MnCoSi [Pnma] by r²SCAN → density of states within about 0.4 eV of the Fermi energy 0.318 states/eV per atom, spin polarization near the Fermi level -11.27 %, largest on-site spin moment 3.439 μ_B; vs expt.: ordered moment = 2.2 μB (for Mn, roughly, in the non-collinear state)
V$_{2}$WMoS$_{8}$ [P3m1], neutral molybdenum-on-vanadium antisite (site 1 of 2), cell size N$_{atoms}$ = 36 by r²SCAN → density of states within about 0.4 eV of the Fermi energy 0.191 states/eV per atom, spin polarization near the Fermi level -43.47 %, total spin moment m$_{s}$ of the cell 4.428 μ_B, largest on-site spin moment 0.947 μ_B
MgYIn [P31m], aluminum-on-magnesium substitution, 1 of 9 replaced by r²SCAN → density of states within about 0.4 eV of the Fermi energy 0.373 states/eV per atom
NbSeS [P3m1], 4 + 4 superlattice by rev-vdW-DF2 → density of states within about 0.4 eV of the Fermi energy 0.534 states/eV per atom